{"formula": "PtIn4", "sg": "I4/mmm", "xc": "r²SCAN", "volume-normalised absorption cross-section of a small spherical particle in water over 400–700 nm [μm²/μm³]": 14, "volume-normalised absorption cross-section of a small spherical particle in water over 700–1350 nm [μm²/μm³]": 4.2}
{"formula": "P4/mmm FeNi (001) covered by Fm-3m ZrN (100)", "xc": "r²SCAN+rVV10", "interfacial work of separation [J/m^2]": 3.09, "smallest cross-interface atomic separation [angstrom]": 2.15, "Φ(ZrN) − Φ(FeNi) [eV]": -2.44}
{"formula": "TaV5W6", "sg": "Immm", "case": "(001) surface, 13.0 Å film", "xc": "r²SCAN", "work function Φ [eV]": 4.84}
{"formula": "monoclinic Ga3Mg9Ba", "sg": "C2/m", "xc": "r²SCAN", "elastic shear modulus [GPa]": 27.3, "Young's modulus (Y) [GPa]": 67.1, "Poisson ratio": 0.23, "D_calc [g/cm3]": 3.20, "incompressibility K [GPa]": 41.4, "universal anisotropic index": 0.24}
{"formula": "Ti4Ni4In2BiSb", "sg": "I-4", "case": "-0.5% biaxial strain in the (001) plane", "xc": "GW (G0W0 from r²SCAN)", "computed energy gap [eV]": 0.74}
{"formula": "tetragonal AlZn3Sr2Si4", "sg": "P-4m2", "xc": "r²SCAN", "CIELAB lightness L*": 75, "CIELAB a*": 0.00, "yellowness (b*)": -5, "C*ab": 5}
{"formula": "tetragonal Nb2SrAs2", "sg": "I4/mmm", "xc": "r²SCAN", "bulk elastic modulus [GPa]": 84}
{"formula": "orthorhombic ordered Hg0.5Cd0.5S", "sg": "Pna21", "case": "Co_Cd defect, at the allowed chemical potentials that minimize its formation energy", "xc": "r²SCAN+rVV10 with HSE06 band edges", "defect formation energy of the +3 charge state for EF at the valence band edge [eV]": 0.69, "defect formation energy of the +2 charge state for EF at the valence band edge [eV]": 0.28, "defect formation energy of the +1 charge state for EF at the valence band edge [eV]": 0.12, "defect formation energy of the 0 charge state for EF at the valence band edge [eV]": 0.25, "defect formation energy of the -1 charge state for EF at the valence band edge [eV]": 2.22}
{"formula": "triclinic C12H10Cl2N2", "sg": "P-1", "xc": "r²SCAN+rVV10", "elastic tensor component C45 [GPa]": -2.2, "elastic tensor component C46 [GPa]": 0.6, "elastic tensor component C56 [GPa]": 0.6}
{"formula": "hexagonal TlV3O12Se2", "sg": "P63", "observed": "volume 13.96 Å³/atom (296 K, diffraction)", "xc": "r²SCAN+rVV10", "volume [A^3/atom]": 13.5}
{"formula": "EuTi2Ir2", "sg": "I4/mmm", "xc": "r²SCAN", "remark": "without LO-TO splitting", "highest optical phonon frequency at Γ [cm^-1]": 289}
{"formula": "Pca21 HfO2 (210) covered by Pnma Pd3B (010)", "xc": "r²SCAN+rVV10", "remark": "this method failed a lab check: work of separation", "interfacial work of separation [J/m^2]": 1.42}
{"formula": "Co3InN", "sg": "Pm-3m", "xc": "r²SCAN", "lowest q = 0 optical phonon frequency ν_opt (minus sign if imaginary) [cm^-1]": 164.9}
{"formula": "tetragonal InRu4Sc5", "sg": "P4/mmm", "xc": "r²SCAN+D3(BJ)-ATM", "volume [A^3/atom]": 17.4}
{"formula": "Sr3Pd2Ga4", "sg": "C2/m", "xc": "r²SCAN", "Pd 4d electron count per atom (filled states)": 9.5, "EF-referenced center of mass of the occupied Pd 4d partial DOS [eV]": -2.98, "Ga 4s electron count per atom (filled states)": 1.3, "EF-referenced center of mass of the occupied Ga 4s partial DOS [eV]": -6.22, "Ga 4p electron count per atom (filled states)": 2.5, "EF-referenced center of mass of the occupied Ga 4p partial DOS [eV]": -1.98}
{"formula": "orthorhombic WTaCa2N5", "sg": "Cmc21", "xc": "HSE", "high-frequency dielectric constant": 6.42, "refractive index (RI)": 2.53, "n_max − n_min": 0.484, "reflectance in the transparent region below the gap": 0.188, "electronic polarizability volume [Å³ per formula unit]": 18.5}